Computed values

Task: estimate the r²SCAN+rVV10 shifted to the HSE06 gap result for BiNaCs2Br6 in P2_1/c.
Answer: static refractive index n(0) 1.92, electronic dielectric constant 3.70, n(589 nm) 2.00, birefringence in the long-wavelength limit 0.005, birefringence Δn at 589 nm 0.006 and V-number 17

Q: What does r²SCAN+rVV10 shifted to the HSE06 gap give for SrCl2·6H2O in P321?
A: The static refractive index n(0) is 1.55, the electronic dielectric constant is 2.39, the n(589 nm) is 1.56, the birefringence in the long-wavelength limit is 0.049, the birefringence Δn at 589 nm is 0.050 and the V-number is 61.
When it is measured, the refractive index is 1.5364 (at 589 nm).

Task: estimate the r²SCAN shifted to the HSE06 gap result for ScLa2LiS5 in Cmc2_1.
Answer: static refractive index n(0) 2.61, electronic dielectric constant 6.81, n(589 nm) 2.86, birefringence in the long-wavelength limit 0.132, birefringence Δn at 589 nm 0.160 and E_onset (direct absorption, α = 1/μm) 2.11 eV

Task: estimate the r²SCAN+rVV10 shifted to the HSE06 gap result for Sr2Br3Cl in C2/m.
Answer: static refractive index n(0) 1.73, electronic dielectric constant 3.00, n(589 nm) 1.76, birefringence in the long-wavelength limit 0.018, birefringence Δn at 589 nm 0.019 and V-number 38

Q: What does r²SCAN shifted to the HSE06 gap give for disodium selenate in Cmcm?
A: The static refractive index n(0) is 1.60, the electronic dielectric constant is 2.56, the n(589 nm) is 1.61, the birefringence in the long-wavelength limit is 0.013, the birefringence Δn at 589 nm is 0.013 and the V-number is 55.
Measurements on Na2SeO4 (Fddd) find a refractive index of 1.52 (powder, at 589 nm, middle principal value, grain immersion).

Q: What does r²SCAN+rVV10 shifted to the HSE06 gap give for C4H2N5NaO in P2_1/c?
A: The static refractive index n(0) is 1.68, the electronic dielectric constant is 2.84, the n(589 nm) is 1.72, the birefringence in the long-wavelength limit is 0.336, the birefringence Δn at 589 nm is 0.368 and the V-number is 24.

Task: estimate the r²SCAN+rVV10 shifted to the HSE06 gap result for KGdTe4 in P4/nbm.
Answer: static refractive index n(0) 3.10, electronic dielectric constant 9.64, n(589 nm) 4.03, birefringence in the long-wavelength limit 0.954, birefringence Δn at 589 nm 2.091 and E_onset (direct absorption, α = 1/μm) 1.70 eV

Task: estimate the r²SCAN shifted to the HSE06 gap result for PuLa2Sr3N6 in C2/m.
Answer: static refractive index n(0) 2.75, electronic dielectric constant 7.54, n(589 nm) 2.95, birefringence in the long-wavelength limit 0.235, birefringence Δn at 589 nm 0.416 and E_onset (direct absorption, α = 1/μm) 1.56 eV

Q: What does r²SCAN+rVV10 shifted to the HSE06 gap give for ZnHSe in C2/m?
A: The static refractive index n(0) is 2.16, the electronic dielectric constant is 4.69, the n(589 nm) is 2.27, the birefringence in the long-wavelength limit is 0.159, the birefringence Δn at 589 nm is 0.202 and the V-number is 15.

Q: What does r²SCAN shifted to the HSE06 gap give for Ag3Mg2SbO6 in P3112?
A: The static refractive index n(0) is 2.14, the electronic dielectric constant is 4.58, the n(589 nm) is 2.23, the birefringence in the long-wavelength limit is 0.076, the birefringence Δn at 589 nm is 0.106 and the E_onset (direct absorption, α = 1/μm) is 3.79 eV.

Task: estimate the r²SCAN+rVV10 shifted to the HSE06 gap result for TlPmCdCl6 in P-31c.
Answer: static refractive index n(0) 1.81, electronic dielectric constant 3.27, n(589 nm) 1.85, birefringence in the long-wavelength limit 0.014, birefringence Δn at 589 nm 0.015 and V-number 29

Q: What does r²SCAN+rVV10 shifted to the HSE06 gap give for alpha-titanium nitride bromide?
A: The static refractive index n(0) is 2.69, the electronic dielectric constant is 7.22, the n(589 nm) is 2.83, the birefringence in the long-wavelength limit is 0.543, the birefringence Δn at 589 nm is 0.578 and the E_onset (direct absorption, α = 1/μm) is 1.60 eV.

Task: estimate the r²SCAN shifted to the HSE06 gap result for ZrRbCs2OF5 in I4mm.
Answer: static refractive index n(0) 1.55, electronic dielectric constant 2.39, n(589 nm) 1.56, birefringence in the long-wavelength limit 0.069, birefringence Δn at 589 nm 0.075 and V-number 63

Task: estimate the r²SCAN shifted to the HSE06 gap result for Ag2MoO4 in Cm.
Answer: static refractive index n(0) 2.25, electronic dielectric constant 5.07, n(589 nm) 2.35, birefringence in the long-wavelength limit 0.109, birefringence Δn at 589 nm 0.134 and V-number 16

Q: What does r²SCAN shifted to the HSE06 gap give for LaGaP2O8 in P-3?
A: The static refractive index n(0) is 1.70, the electronic dielectric constant is 2.89, the n(589 nm) is 1.71, the birefringence in the long-wavelength limit is 0.012, the birefringence Δn at 589 nm is 0.012 and the V-number is 79.

Task: estimate the r²SCAN shifted to the HSE06 gap result for Y2TbLi3Se6 in C2/m.
Answer: static refractive index n(0) 2.46, electronic dielectric constant 6.04, n(589 nm) 2.63, birefringence in the long-wavelength limit 0.100, birefringence Δn at 589 nm 0.136 and E_onset (direct absorption, α = 1/μm) 3.51 eV

Task: estimate the r²SCAN shifted to the HSE06 gap result for Ag4SiP8 in I41/a.
Answer: static refractive index n(0) 3.44, electronic dielectric constant 11.9, n(589 nm) 4.42, birefringence in the long-wavelength limit 0.055, birefringence Δn at 589 nm 0.001 and E_onset (direct absorption, α = 1/μm) 2.01 eV

Task: estimate the r²SCAN shifted to the HSE06 gap result for Fr2PbF6 in P-3m1.
Answer: static refractive index n(0) 1.58, electronic dielectric constant 2.50, n(589 nm) 1.60, birefringence in the long-wavelength limit 0.017, birefringence Δn at 589 nm 0.017 and V-number 52

Task: estimate the r²SCAN+rVV10 shifted to the HSE06 gap result for YTlSiS4 in P2_1/m.
Answer: static refractive index n(0) 2.39, electronic dielectric constant 5.72, n(589 nm) 2.50, birefringence in the long-wavelength limit 0.063, birefringence Δn at 589 nm 0.073 and V-number 17

Q: What does r²SCAN+U+rVV10 shifted to the HSE06 gap give for FeNaKCl4 in P2_1?
A: The static refractive index n(0) is 1.65, the electronic dielectric constant is 2.74, the n(589 nm) is 1.68, the birefringence in the long-wavelength limit is 0.014, the birefringence Δn at 589 nm is 0.015 and the V-number is 38.

Q: What does r²SCAN shifted to the HSE06 gap give for monoclinic BiBa2SbO6?
A: The static refractive index n(0) is 2.15, the electronic dielectric constant is 4.64, the n(589 nm) is 2.23, the birefringence in the long-wavelength limit is 0.024, the birefringence Δn at 589 nm is 0.027 and the V-number is 19.

Task: estimate the r²SCAN+rVV10 shifted to the HSE06 gap result for C14H15N3O5S2 in P1.
Answer: static refractive index n(0) 1.77, electronic dielectric constant 3.14, n(589 nm) 1.82, birefringence in the long-wavelength limit 0.242, birefringence Δn at 589 nm 0.284 and V-number 20

Q: What does r²SCAN+U+rVV10 shifted to the HSE06 gap give for CrHCl4 in C2/c?
A: The static refractive index n(0) is 1.83, the electronic dielectric constant is 3.35, the n(589 nm) is 1.88, the birefringence in the long-wavelength limit is 0.135, the birefringence Δn at 589 nm is 0.141 and the V-number is 23.

Q: What does r²SCAN+U shifted to the HSE06 gap give for Al2Mn6Ca7SrO20 in P1?
A: The static refractive index n(0) is 2.06, the electronic dielectric constant is 4.23, the n(589 nm) is 2.18, the birefringence in the long-wavelength limit is 0.105, the birefringence Δn at 589 nm is 0.198 and the E_onset (direct absorption, α = 1/μm) is 2.40 eV.